Calculations on a neutral Sb vacancy defect (site 2 of 4) in ordered Ga0.4Al0.6As0.2Sb0.8 in No. 8 (30-atom simulation cell) with r2SCAN yield a calculated gap between filled and empty levels of 0.000 eV. With GW (G₀W₀@PBEsol), we obtain for half-Heusler HfNiSi a calculated smallest direct gap of 1.801 eV. With r2SCAN, we obtain for GeLa3Se3Sr in No. 221 a density of 5.71 g/cm³, a cohesive energy of 5.16 eV/atom and a states at Fermi level of 0.31 per eV per atom. With PBEsol, we obtain for sinoite (disilicon dinitride oxide) a lattice constant a of 8.931 Å, a lattice constant b of 5.521 Å, a lattice constant c of 4.868 Å, a density of 2.773 g/cm³ and a mean distance to the nearest neighbour of 1.671 Å. When it is measured, a = 8.871, b = 5.491, c = 4.85 Å (diffraction, on the paper's own axes) and the density is 2.84 g/cm³ (sinoite). With LDA, we obtain for ordered Mg0.5Zn0.5O in No. 156 ([0001] axis strained by +4.5%, remaining dimensions unchanged) an electron effective mass of 0.24 m_e. With r²SCAN+U, we obtain for MnNiO6Tl2 in No. 146 a largest atomic moment of 2.77 μB, a magnetisation of 0.52 T and a lead of parallel spins over the best other order of 16 meV per magnetic atom. With r2SCAN, we obtain for AuK2 in No. 63 a formation energy of -0.16 eV/atom. Calculations on ordered Ba0.8Ca0.2S in No. 166 (gap: HSE06, wavelength: 589, thickness: 500) with r²SCAN+rVV10 with independent particles and HSE06's gap, where absorption reaches 1 per μm (remark: by direct transitions alone, 0.29 eV above the indirect gap) yield a photon energy at which absorption reaches 1 per μm of 3.31 eV.